Within r2SCAN+rVV10, CdRh2O4 (space group Fd-3m) is found to have a volume of 12.0 Å³/atom.
Within r2SCAN+U, CuNiPdO4 (space group Imma) is found to have a volume of 10.7 Å³/atom.
AcZrNbO6 (space group P-31c) was studied in r²SCAN, where its volume equals 15.1 Å³/atom.
manganese aluminum boride MAB phase (+1.2% (001) biaxial strain) was studied in HSE, where its volume equals 9.0 Å³/atom. Experiment gives unstrained Mn2AlB2 (Cmmm) a volume of 9.35 Å³/atom (diffraction).
Within r2SCAN+rVV10, K2NbBr4Cl2 (space group C2/m) is found to have a volume of 29.3 Å³/atom.
Zr3O7 (space group Pmmn) was studied in r2SCAN+rVV10, where its volume equals 11.8 Å³/atom.
Within LDA, rock-salt GaTe (space group Fm-3m) (at 6 GPa) is found to have a volume of 22.2 Å³/atom. Experiment gives GaTe (C2/m) at ambient pressure a volume of 29.94 Å³/atom (diffraction).
AuCu2GeTe4 (space group I-42m) was studied in r²SCAN, where its volume equals 27.4 Å³/atom.
Within GFN1-xTB (tight binding), silicon (space group Pm-3m) (relaxed from R-3m) is found to have a volume of 17.4 Å³/atom. In experiments on Si (Fd-3m), the volume is 20.02 Å³/atom (298 K, diffraction).
Within OFR2, Sc2HfN2 (space group Immm) is found to have a volume of 13.8 Å³/atom.
ZnGaAl2 (space group R3m) was studied in r2SCAN+rVV10, where its volume equals 15.9 Å³/atom.
As2OSeS (space group P1) was studied in GGA-PBEsol (remark: doubtful: the cells may differ in a second way, such as a distortion that only some of them made, so their differences needn't come from the stated change), where its volume equals 20.4 Å³/atom.
Within LDA, ordered Cs0.5Rb0.5K2TeH (space group I4/mmm) (under uniaxial strain of -3% in the [110] direction) is found to have a volume of 29.8 Å³/atom.
Within r²SCAN, SrLa4 (space group I4/mmm) is found to have a volume of 41.9 Å³/atom.
BaSb2B4O12 (space group C2/c) was studied in r²SCAN, where its volume equals 11.8 Å³/atom. In experiments on it, the volume is 11.77 Å³/atom (293 K, diffraction).
Within HSE, BaInGaS4 (space group I-4) is found to have a volume of 27.5 Å³/atom.
Within r2SCAN+SOC, BaCu (space group P63/mmc) is found to have a volume of 35.8 Å³/atom.
Within r²SCAN, a random alloy of Nb0.25Ta0.75As (space group I41md) is found to have a volume of 17.4 Å³/atom.
Na2CaCeBr8 (space group P2/m) was studied in r2SCAN+rVV10, where its volume equals 32.2 Å³/atom.
Within GGA-PBEsol, WTiV2O8 (space group Cm) is found to have a volume of 11.9 Å³/atom.
Within r²SCAN, Ti3IrCu2 (space group Cmmm) is found to have a volume of 14.4 Å³/atom.
LiMgScNb6O11 (space group P21/m) was studied in r²SCAN, where its volume equals 12.0 Å³/atom.
scheelite-type calcium molybdate was studied in LDA, where its volume equals 12.2 Å³/atom. When it is measured, the volume is 12.99 Å³/atom (298 K, diffraction).
Within r²SCAN, Pt31ZrS32 (space group Imm2) is found to have a volume of 18.8 Å³/atom.
xenon dichloride (space group I4/mmm) was studied in rVV10, where its volume equals 39.5 Å³/atom.
Sm2Co15Ga2 (space group R-3m) was studied in r²SCAN, where its volume equals 13.1 Å³/atom.
As2TeSeBr2 (space group Pm) was studied in HSE06+D3, where its volume equals 28.5 Å³/atom.
YSc3Al4Ge4 (space group Cm) was studied in N12, where its volume equals 17.9 Å³/atom.
Within r2SCAN+rVV10, Na3Li3HgBr8 (space group R-3m) is found to have a volume of 24.4 Å³/atom.
Ba3Ag2Ga2 (space group C2/m) was studied in r²SCAN, where its volume equals 33.3 Å³/atom.
Within r²SCAN, ordered CaSn0.5Ge0.5 (space group Amm2) is found to have a volume of 27.5 Å³/atom.
Within r2SCAN+rVV10, TlZnSbSe3 (space group P21/m) is found to have a volume of 28.1 Å³/atom.